Formula  Symmetry  Case  Method  Remark  Result  lab value
Al2 N1 Zr3  No. 213  -  DFT (r2SCAN)  -  11 component of the elastic stiffness tensor in Voigt notation 270 GPa; 12 component of the elastic stiffness tensor in Voigt notation 87.6 GPa; 44 component of the elastic stiffness tensor in Voigt notation 92.0 GPa  -
As1 Cu5 Y1  No. 123  -  DFT-PBEsol  -  density of states within about 0.2 eV of the Fermi energy 0.425 states/eV per atom  -
Br10 Rh1 Y6  No. 2  -  r²SCAN+rVV10  -  ΔE_hull 0.0 meV atom⁻¹; energy of cohesion 4.58 eV atom⁻¹; theoretical density 4.56 g cm⁻³  -
Al1 F7 Mg1 Na2  No. 74  holes in the valence band  HSE06 + SOC  The holes are so heavy that they may hop rather than move in bands, which the calculation assumes  peak relaxation-time-normalized power factor at 300 K 11 ×10¹⁰ W/(m K² s); peak relaxation-time-normalized power factor at 600 K 11 ×10¹⁰ W/(m K² s); peak relaxation-time-normalized power factor at 900 K 9.1 ×10¹⁰ W/(m K² s)  -
1L Sb2Te3 contacted by Pt(111)  -  -  r²SCAN+rVV10  -  unrelaxed interfacial cleavage energy 1.689 J/m²; interfacial separation d_int 2.287 Å; contact work function 5.824 eV; vacuum level with the sheet relative to that without it -1.188 eV  -
LiGdMnO3  Cmcm  -  hybrid DFT (HSE06)  -  maximum absolute site-projected moment within Gd spheres 6.84 μB; maximum absolute site-projected moment within Mn spheres 4.39 μB  -
Ag5 Sn1  No. 5  -3% biaxial strain in the (100) plane, other dimensions held  vdW-DF3-opt2  -  calculated band gap 0.0 eV  -
Hg1 Se3 Zn2  No. 9  Hg on the Zn site (HgZn), site 4a at 0.0 0.25 0.51, in the growth that favours it most  r²SCAN+rVV10 with HSE06 band edges  -  ΔHf (EF = E_VBM + Eg/2) 0.14 eV  -
Ag2 Co1 F4  No. 61  -  r²SCAN+U  -  me* along b 0.45 m_e; electron effective mass me* along the a direction 0.57 m_e; conduction-band effective mass along c 0.58 m_e  -
Ag3SI  R3  -  DFT (r2SCAN)  -  volume per atom 24 Å^3/atom  volume = 23.06 Å³/atom (diffraction)
Ce1 Ge1 H1 Ir1  No. 187  -  DFT (r2SCAN)  -  orbital-resolved DOS at EF for Ce 5d (eV⁻¹ per Ce atom) 0.45; orbital-resolved DOS at EF for Ce 4f (eV⁻¹ per Ce atom) 1.47; orbital-resolved DOS at EF for Ir 5d (eV⁻¹ per Ir atom) 0.36; orbital-resolved DOS at EF for Ge 4s (eV⁻¹ per Ge atom) 0.015; orbital-resolved DOS at EF for Ge 4p (eV⁻¹ per Ge atom) 0.46; orbital-resolved DOS at EF for H 1s (eV⁻¹ per H atom) 0.046  -
Sr2PbV2O8  R3m  (10-11) surface  r²SCAN+U  -  surface energy 1.0 J/m²  -